Crystal & Symmetry & Case & Theory & Remark & Result & experimental value \\
\hline
NbScRa$_2$O$_6$ & R$\bar{3}$m & - & r2SCAN & - & ρ 7.41 g/cc; decomposition energy ΔE$_d$ (compound minus competing phases) 62 meV atom⁻¹; cohesion energy 6.31 eV/atom & - \\
zinc-blende BP & F-43m & at 10 GPa & PET-OMAD-S (machine-learned potential) & without LO-TO splitting & highest phonon wavenumber at q = 0 (without LO–TO splitting) 841 1/cm & BP (zinc blende, F-43m) at ambient pressure: highest zone-centre phonon = 794 cm⁻¹ (300 K, Raman scattering) \\